Computed values

Formula  Space group  Case  observed  Functional  Formation energy [eV/atom]
RbBiHf$_2$O$_6$  R3, no. 146  -  -  r2SCAN  -2.8
BP  Fm-3m  -  BP (cubic, F-43m): formation enthalpy = -27.6 kcal/mol (298 K)  PET-MAD-S 1.6 (machine-learned potential)  0.7
Lu$_3$CuSiS$_7$  R3, no. 146  -  -  r²SCANh  -1.6
IrO$_2$  P4$_2$/mnm, no. 136  -  formation enthalpy = -240.2 kJ/mol  r²SCAN+rVV10  -1.0
Li3P  P63/mmc  -  -  LDA  -0.8
Ra$_2$SiS$_4$  P2$_1$/m, no. 11  -  -  r2SCAN  -1.8
TiGeO$_3$  R$\bar{3}$, no. 148  -  -  r2SCAN  -2.4
CsLiMn2Sb2  I4mm  -  -  HSE06  -0.5
CsBiCl6  R-3  -  -  vdW-DF3-opt2  -1.1
ordered Ba$_{0.5}$Sr$_{0.5}$TiO$_3$  P6$_3$/mmc, no. 194  -  -  r2SCAN  -3.4
Pr$_3$Ga$_5$O$_{12}$  Pm, no. 6  -  -  r2SCAN  -2.6
half-Heusler LiMgSb  F$\bar{4}$3m, no. 216  -  -  rev-vdW-DF2  -0.6
UB2O6  Fmm2  -  UB2O6 (C2/c): formation enthalpy = -2543 kJ/mol (298.15 K, reaction calorimetry)  r²SCAN+rVV10  -2.8
Mg4TeSe3  Cm  -  -  LDA  -1.1
ZrTe$_2$Br$_5$  C2/m, no. 12  -  -  r²SCAN+D4  -1.1
ordered Si$_{2.5}$Ge$_{0.5}$C$_2$  P3m1, no. 156  -  -  r²SCAN+rVV10  0.0
YOBr  R$\bar{3}$m, no. 166  -  -  r²SCAN+D4  -3.2
Rb$_2$KCuSe$_2$  R3m, no. 160  -  -  PBEsol  -0.9
Zr$_2$SnSb$_3$  P$\bar{4}$m2, no. 115  -  -  PBEsol  -0.6
ZrCl$_2$  P3m1, no. 156  -  ZrCl2 (phase not stated): formation enthalpy = -502 kJ/mol (298.15 K)  r²SCAN+rVV10  -1.9
NaB3O5  Cc  no spin  NaB3O5 (monoclinic, P21/c): formation enthalpy = -2299.1 kJ/mol (298 K)  PBE  -2.4
Cs$_2$GaReO$_6$  P$\bar{1}$, no. 2  -  -  r2SCAN  -2.0
Cs2AgAlF6  R-3m  -  -  r2SCAN  -3.1
NiIrZnAl  R$\bar{3}$m, no. 166  -  -  r2SCAN  -0.6